Computed values

[DFT (r2SCAN)] FeHg2F5 (I-4): maximum on-site magnetic moment = 3.77 μ_B, saturation magnetization = 0.32 T, ferromagnetic stabilization energy relative to the lowest competing magnetic order = 0.0 meV per magnetic atom
[DFT (r2SCAN)] BaZnGe (Pnma): heat of formation = -0.52 eV/atom
[DFT (r2SCAN)] Cr3TlS5 (C2/m): density = 4.99 g/cm3, energy relative to competing phases = -12 meV atom⁻¹, atomisation energy per atom = 4.02 eV/atom
[DFT (r2SCAN)] RbLiOs2O6 (P63/mcm): density = 6.05 g/cm3, atomisation energy per atom = 5.00 eV/atom
[DFT (PBE)] W3BP2 (Cmcm): magnetic moment = 0.00 μB/atom
[DFT (PBEsol)] BaNiS2 (P4/nmm): lattice parameter a = 4.344 Å, cell length c = 8.782 Å [experiment: a = 4.44, c = 8.897 Å (tetragonal layered, edge-sharing NiS5 pyramids, single crystal, single-crystal x-ray diffraction)]
[DFT (r2SCAN)] In2BaP2 (P2_1/m): magnetic moment = 0.00 μB/atom
[VASP (PBEsol with hybrid band edges)] SnSe:Na,Pb ([Na] = 10^20 cm⁻³, [Pb] = 10^19.4 cm⁻³) grown at 300 °C with anion share 1 (remark: in holes, at the solubility limit): log₁₀(doping limit/cm⁻³) = 19.42